First-principles data

Crystal & Symmetry & System & Method & Calculated band-gap energy [eV] & lab value \\
\hline
gamma′-Ni3Al & Pm-3m & +2% biaxial strain in the (001) plane & AM05 & 0.00 & unstrained Ni3Al (Cu3Au type, Pm-3m): band gap 0 eV (a metal, no gap) \\
Cu$_{2}$GaMg & P4/mmm & - & HSE & 0.00 & - \\
Bi$_{4}$Cu$_{3}$O$_{14}$V$_{2}$ & P-1 & - & HSE & 3.55 & - \\
Cl$_{8}$Cu$_{3}$Os & C222 & - & HSE & 0.22 & - \\
AgZn$_{5}$ & Cmmm & uniaxial strain ε = -1.5% along [010] & vdW-DF-cx & 0.00 & - \\
ordered TaPtSi$_{0.5}$Ge$_{0.5}$ & Pmn2$_{1}$ & - & HISS+SOC & 0.00 & - \\
F$_{6}$NpTl$_{2}$ & Cmcm & - & HSE & 3.79 & - \\
Te$_{4}$UYb & Imm2 & - & r2SCAN+rVV10 & 0.00 & - \\
Ga$_{2}$MgO$_{6}$Si & I4/m & - & r2SCAN+D3(BJ)-ATM & 1.10 & - \\
KLaSe$_{2}$ & P6$_{3}$/mmc & - & HSE & 2.96 & - \\
O$_{4}$Rb$_{3}$Rh & I4/mmm & uniaxial strain ε = -3% along [100] & HSE & 1.08 & - \\
SrSbSe3 & P212121 & - & HSE & 0.91 & - \\
Na$_{8}$SSb$_{2}$ & C2/m & - & HSE & 0.97 & - \\
Ac2ZrN2S2 & I4/mmm & - & r²SCAN & 1.29 & - \\
Li2In2SiSe6 & Cc & on the r2SCAN+rVV10 structure & B3LYP & 2.79 & band gap 2.54 eV (powder) \\
ordered In$_{0.5}$Ga$_{0.5}$N & P-3m1 & - & HISS & 2.22 & In0.5Ga0.5N (alloy, wurtzite, P63mc): band gap 1.75 eV (film, 295 K, optical absorption) \\